LiBO2 (P21/c); DFT (r2SCAN); lattice parameter a: 5.813 Å; length of lattice vector b: 4.352 Å; cell length c: 6.441 Å; unit-cell angle β: 114.55 deg [experiment: a = 5.853, b = 4.346 Å (monoclinic, infinite BO2 chains, single crystal, P2_1/c setting, single-crystal XRD, on the paper's own axes)]
tysonite-type BiF3, (0001)-oriented surface, 3.6 Å film; DFT (r2SCAN); surface ionization potential (IP): 8.5 eV
Ti3Os (Immm); DFT-PBEsol; lowest q = 0 optical phonon frequency ν_opt (minus sign if imaginary): 152.4 cm^-1
CaLa2N (P-3m1); r2SCAN+rVV10; formation energy: -0.8 eV/atom
Ba8 N2 Pt1 (#15); r2SCAN+rVV10; saturation magnetization: 0.014 T; Fermi-level spin polarization: -20 %
Bi4 Cr1 S7 (#12); DFT (r2SCAN); ρ: 6.27 g/cm^3
a-Si0.8Hf0.2O1.71N0.19 deposited on 3C-SiC; r2SCAN with hybrid band edges (remark: a learned potential made the glass; this method failed its lab check); electron barrier from the semiconductor into the insulator: 3.14 eV; hole barrier from the semiconductor into the insulator: 2.196 eV
Zr3TaMn8 (Cm); DFT (r2SCAN); magnetic moment on the tantalum atom: -0.54 μB
Bi1 La1 O3 (#161), Cu(Bi); r2SCAN, against HSE06's band edges; acceptor level position above Ev: 1.06 eV; deepest defect level measured from the nearest band edge: 1.72 eV
Na2PbGeCl6 (R3); r2SCAN+rVV10 shifted to the HSE06 gap; direct absorption onset at α = 1 μm⁻¹: 4.24 eV; computed optical absorption onset relative to Eg: 0.05 eV; direct absorption onset at α = 10 μm⁻¹: 4.46 eV; optical absorption coefficient for vertical transitions at a wavelength of 589 nm: 0.00 per μm; photovoltaic efficiency limit of a 0.5 μm film from direct optical transitions: 0.0 %
hexagonal molybdenum disulfide (0001)/orthorhombic Bi2TeO5 (100) stack; r2SCAN+rVV10; ideal work of separation: 0.34 J m-2; minimum interfacial distance: 3.19 Å; interfacial dipole shift: 0.07 eV
arsenopyrite-type RuSbTe; DFT (r2SCAN); formation energy: -0.4 eV/atom